Compound & Symmetry & System & Theory & Bulk modulus [GPa] & expt. \\
\hline
NbFeAs & P-62m & - & DFT (PBE) & 184 & - \\
berndtite (SnS2) & P-3m1 & -2% biaxial strain in the (0001) plane & PBE+D3(BJ) & 40 & unstrained SnS2 (P-3m1): bulk modulus 27.9 GPa \\
wurtzite ZnO & P63mc & -0.5% biaxial strain in the (0001) plane & DFT (PBEsol) & 150 & unstrained ZnO (hexagonal, P63mc): bulk modulus 143 GPa (293 K, polycrystal average from single-crystal data) \\
Mg8SiGe3 & Pm-3m & - & PET-OMAD-S (machine-learned potential) & 50 & - \\
rocksalt LiF & - & - & DFT (PBEsol) & 75 & bulk modulus 70.4 GPa (298 K, ultrasonic pulse superposition) \\
HgTe & F-43m & - & DFT (PBEsol) & 42 & bulk modulus 42.3 GPa (zincblende) \\
AlB2-type HfB2 & - & - & DFT (PBEsol) & 264 & bulk modulus 222 GPa \\
Al2PN & P-4m2 & - & DFT-LDA & 130 & - \\
rock-salt TiC & Fm-3m & - & DFT (PBEsol) & 269 & bulk modulus 242 GPa (rock-salt) \\
Sr2Si & Pnma & - & DFT (PBEsol) & 31 & - \\
rocksalt TiN & Fm-3m & at 2.5 GPa & DFT (PBEsol) & 313 & TiN (Fm-3m) at ambient pressure: bulk modulus 282 GPa (powder, radial X-ray diffraction in a diamond-anvil cell at 54.7 degrees) \\
Y2RuPtGa2 & Pmn21 & - & DFT (PBE) & 111 & - \\
Co2PtAl & I4/mmm & - & PET-OMat-S (machine-learned potential) & 166 & - \\
BaAlSi & P-6m2 & - & PBE+D3(BJ) & 52 & - \\
SiB4CP4 & R3m & - & DFT (PBE) & 170 & - \\
Ni2SrGeP & P4/nmm & - & r2SCAN meta-GGA & 66 & - \\
KLaCrO4 & I4mm & - & MACE-MPA-0 (machine-learned potential) & 95 & - \\
ZnZr3 & Pm-3m & - & r2SCAN meta-GGA & 97 & - \\
NiIr & P-3m1 & - & PET-OMat-S (machine-learned potential) & 257 & - \\
zincblende AlAs & - & -2.4% biaxial strain in the (110) plane & DFT (PBEsol) & 81 & unstrained AlAs (zincblende, F-43m): bulk modulus 77 GPa \\
ZnCdTe2 & Cm & - & Stillinger-Weber (force field) & 48 & - \\
Ce3Ni2B2N3 & I4/mmm & - & DFT (PBE) & 167 & - \\
YCo2B2 & I4/mmm & - & PET-OMAD-S (machine-learned potential) & 150 & - \\
CsPd2Hg3 & P6/mmm & - & r2SCAN+rVV10 & 56 & - \\
TiHf2C3 & P-3m1 & - & r2SCAN meta-GGA & 247 & - \\
Pa2AlBaN5 & Immm & - & r2SCAN meta-GGA & 180 & - \\
rutile MgF2 & P42/mnm & at 6 GPa & DFT (PBEsol) & 128 & MgF2 (P42/mnm) at ambient pressure: bulk modulus 99.1 GPa \\
ScReZn & Cmcm & - & r2SCAN meta-GGA & 157 & - \\
Ti3Pd3BeSi2 & P-62m & - & r2SCAN meta-GGA & 173 & - \\
RhMgSi & Pnma & - & r2SCAN meta-GGA & 138 & - \\
Sc2O3 & R-3c & - & r2SCAN+rVV10 & 193 & Sc2O3 (Ia-3): bulk modulus 189 GPa (powder, equation of state) \\
HgHf2Se & P-6m2 & - & r2SCAN meta-GGA & 115 & - \\